DFT results

formula  symmetry  system  method  remark  result  measured
D88 Si₃Zr₅  -  -  OFR2  -  average volume per atom 19.1 Å^3/atom  volume 18.71 Å³/atom (diffraction)
Al2GeSe  I-42d  electrons  HSE06+SOC  -  thermopower S with 1e+18 carriers/cm³ at 600 K -546 μV K⁻¹; thermopower S with 1e+19 carriers/cm³ at 600 K -350 μV K⁻¹; thermopower S with 1e+20 carriers/cm³ at 600 K -172 μV K⁻¹; thermopower S with 1e+21 carriers/cm³ at 600 K -60 μV K⁻¹  -
LaPt₂Sr₄  #15  (100) facet  r2SCAN  -  specific surface energy 0.38 J m-2  -
yttrium orthoarsenate (YAsO₄)  #141  -  HSE06  -  theoretical band gap Eg 0.00 eV  -
Cu₃O₅Sr₂  #71  -  HSE06  -  electronic dielectric constant 4.98; optical refractive index 2.23; optical anisotropy Δn 0.344; optical reflectivity at photon energies below Eg 0.145; electronic polarizability 16.8 Å³ per formula unit  -
Al₃AmCaO₇  #4  -  r2SCAN  -  2p-projected electron count per O site in the occupied bands 5.2; occupied O 2p band center relative to the valence band maximum -3.79 eV  -
Al₂N₄ScY  #10  under biaxial strain of +3.6% in the (001) plane  GW (G0W0@r2SCAN)  doubtful: the result may have an error that comes from the set-up or the analysis  theoretical minimum direct band gap 1.877 eV  -
AuGa₃Ge₂In₃  #189  -  r2SCAN  -  5d-projected electron count per Au site in the occupied bands 9.5; occupied Au 5d band center relative to the Fermi level -5.52 eV; 5s-projected electron count per In site in the occupied bands 1.3; occupied In 5s band center relative to the Fermi level -4.37 eV; 5p-projected electron count per In site in the occupied bands 1.5; occupied In 5p band center relative to the Fermi level -4.51 eV  -
Ba6SnNb4O18  R-3m  K on Ba's site, site 6c at 0 0 0.36, in the growth that favours it most  r2SCAN with HSE06 band edges  further charges may be stable  defect formation energy at the valence band maximum (q = -1) 2.30 eV  -
N₆Sc₈Zr  #148  -  r2SCAN with the coupling to phonons  -  electronic heat capacity coefficient calculated with r2SCAN, after any correction for spin-orbit interaction 14.82 mJ/(mol K²)  -
Y4CuGa3  P4/mmm  -  r2SCAN  -  bare plasma frequency ωpl 3.26 eV; rms band velocity at the Fermi level 3.84 ×10⁵ m/s; λ × ρ0 19.9 ×10⁻¹⁶ Ω m²; minimum plasma energy ħω_p 3.16 eV; max. plasma freq. 3.46 eV; ρλ along the most favorable axis 19.3 ×10⁻¹⁶ Ω m²  -
Sn2IF3  Cmcm  electrons  r2SCAN+SOC  -  thermopower S with 1e+18 carriers/cm³ at 600 K -675 μV K⁻¹; thermopower S with 1e+19 carriers/cm³ at 600 K -477 μV K⁻¹; thermopower S with 1e+20 carriers/cm³ at 600 K -284 μV K⁻¹; thermopower S with 1e+21 carriers/cm³ at 600 K -115 μV K⁻¹  -